Calculated properties

Al7Pd4Sr3 (C2/m) | DFT (r2SCAN) | unscreened Drude plasma frequency ħω_p 3.63 eV | minimum principal-axis bare plasma energy ħω_p,min 2.85 eV | lowest bulk plasmon energy 12.51 eV | negative of the ratio of the real to the imaginary part of the permittivity at 633 nm 0.50 | solar energy absorption of an opaque layer 37 % | T_lum (film thickness 10 nm) 38 %
InPd7Sb2As2 (C2/m), Ga on the As site (Ga_{As}), 1 in 8 | DFT (PBEsol) | energy of substitution 0.54 eV
TiZr2Ge2 (P4/mbm) | WC | density of states N(E) averaged over approximately E_F ± 0.2 eV 1.022 states/eV per atom
GaIrMg (P-6m2) | DFT (r2SCAN) | absolute value of the nuclear quadrupole coupling constant of gallium 68.3 MHz | highest NQR transition frequency for Ga 34.2 MHz
ordered Cs0.5Li0.5PuSe2 (Cmcm) | r2SCAN+rVV10 | highest spin moment in any atom-centred sphere 4.81 μB
LiSrSbS3 (P21/c), holes | r2SCAN+SOC | S at carrier concentration 1e+18 cm⁻³ and T = 300 K 555 μV K⁻¹ | S at carrier concentration 1e+19 cm⁻³ and T = 300 K 359 μV K⁻¹ | S at carrier concentration 1e+20 cm⁻³ and T = 300 K 177 μV K⁻¹ | S at carrier concentration 1e+21 cm⁻³ and T = 300 K 65 μV K⁻¹
AmCm(PO4)2 (I-4m2) | DFT (r2SCAN) | energy above hull (E_hull) 20 meV atom⁻¹ | cohesive energy 6.02 eV/atom | density 7.22 g/cm^3 | net magnetisation 1 μB per formula unit | ΔE_f with SOC -3.059 eV/atom
Cu(111)/V-terminated V2AlC(0001) | r2SCAN+rVV10 | W_sep 4.27 J m-2 | work of adhesion (capped at twice the metal surface energy) 3.71 J m-2 | Young's contact angle 0 degrees | equilibrium interface separation d_eq 2.18 Å
Ga3AgAs2Se2 (P-4m2) | DFT (r2SCAN) | density 5.43 g/cm^3 | energy relative to competing phases 17 meV atom⁻¹ | cohesive energy 3.25 eV/atom
YHBrI (P63mc) | PET-OMAD-S+D3(BJ) (machine-learned potential) (remark: without LO-TO splitting) | highest phonon wavenumber at q = 0 (without LO–TO splitting) 1059 cm⁻¹
USmN2 (P4/mmm) | DFT (r2SCAN) | shear elastic modulus 110 GPa | modulus of elasticity in tension 266 GPa
InCaBr3 (Cmcm), n-type carriers | HSE06+SOC | (S²σ/τ)_max at room temperature subject to abs(S) ≥ 100 μV/K 3.8 ×10¹⁰ W/(m K² s)
NbWPt14 (P4/mmm) | DFT (r2SCAN) | CIELAB lightness 86 | a* 1 | CIELAB b* 2 | chroma in the CIE L*a*b* colour space 2
Bi3SrO4I3 (I4mm) | r2SCAN+rVV10 | energy above hull (E_hull) 49 meV atom⁻¹ | cohesive energy 3.79 eV/atom | density 7.47 g/cm^3 | ΔE_f with SOC -1.367 eV/atom
GaAl5SbAs5 (Pmm2) | DFT (PBEsol) | V/N 23.8 Å3/atom
Lu(NH3)Br3 (P-1) | r2SCAN+rVV10 | heat of formation -1.29 eV/atom
MnO (Cm), at 4 GPa | DFT (r2SCAN) | V/N 12.4 Å3/atom; vs measured: MnO (Fm-3m) at ambient pressure: volume 10.97 Å³/atom (diffraction)
Zn3In3AsP2Te3 (Cm) | MACE-MPA-0+D3(BJ) (machine-learned potential) | transverse acoustic velocity v_T in polycrystalline form 2.031 km/s | Debye temperature from elastic wave velocities 225.0 K
Ta2SrBa3O9 (P6_3/mmc), holes | HSE06+SOC | peak relaxation-time-normalized power factor at room temperature 6.2 ×10¹⁰ W/(m K² s) | peak relaxation-time-normalized power factor at 600 K 12 ×10¹⁰ W/(m K² s) | peak relaxation-time-normalized power factor at 900 K 16 ×10¹⁰ W/(m K² s)
ReRb2O4 (C2/m) | DFT (r2SCAN) | calculated minimum direct band gap 1.14 eV | calculated band gap with SOC 1.11 eV
vertical phosphorene/PbI2 heterostructure of monolayers | r2SCAN+rVV10 with HSE06 band edges (remark: this method failed a lab check: barrier for holes) | valence band step from phosphorene to PbI2 -1.41 eV
Au3Sb2F18 (P2_1/c) | r2SCAN+rVV10 | net spin moment 0.00 μB per atom
Al3YC3(10-11) surface (P6_3/mmc), terminated by a half layer of Y, with AlC beneath, from the bulk band edges | DFT (r2SCAN) | conduction band minimum below the vacuum level 3.45 eV
Ca2SiS4 (Pnma), N on the S site (N_{S}), site 4c at 0.05 0.25 0.72 | r2SCAN with HSE06 band edges | trap level E_t − E_v (+2/+1) 0.35 eV | trap depth E_c − E_t (+2/+1) 3.90 eV | trap level E_t − E_v (+1/0) 0.41 eV | trap depth E_c − E_t (+1/0) 3.84 eV | trap level E_t − E_v (0/−1) 1.09 eV | trap depth E_c − E_t (0/−1) 3.17 eV
Mn5SnBr12 (C2/m) | hybrid DFT (HSE06) | calculated band-gap energy 3.47 eV
Ba3Ga3N5 (C2/c) | DFT (r2SCAN) | shear elastic modulus 31 GPa | modulus of elasticity in tension 83 GPa
Pt2Mn (Cmcm) | DFT (r2SCAN) | bulk modulus 202 GPa
Al6Ru5Mn (Cmmm) | DFT (r2SCAN) | principal component of the electric field gradient at the manganese site 1.82 ×10²¹ V/m² | η_Q(Mn) 0.19 | absolute value of the nuclear quadrupole coupling constant of manganese 14.5 MHz | highest NQR transition frequency for Mn 4.32 MHz
TmSrIO6 (P-31c) | DFT (r2SCAN) | splitting of the top two valence bands 0.00 eV
MgF2 (Pa-3), holes | HSE06+SOC (remark: The holes are so heavy that they may hop rather than move in bands, which the calculation assumes) | S at carrier concentration 1e+18 cm⁻³ and T = 300 K 809 μV K⁻¹ | S at carrier concentration 1e+19 cm⁻³ and T = 300 K 611 μV K⁻¹ | S at carrier concentration 1e+20 cm⁻³ and T = 300 K 414 μV K⁻¹ | S at carrier concentration 1e+21 cm⁻³ and T = 300 K 226 μV K⁻¹
Au3Cu2Pd3 (Immm) | DFT (r2SCAN) | imaginary part of the interband dielectric function at 3 eV 10 | imaginary part of the interband dielectric function at 5 eV 5.1
AlInCa3 (Cmcm) | DFT (r2SCAN) | resistivity × MFP, worst axis 18.9 ×10⁻¹⁶ Ω m²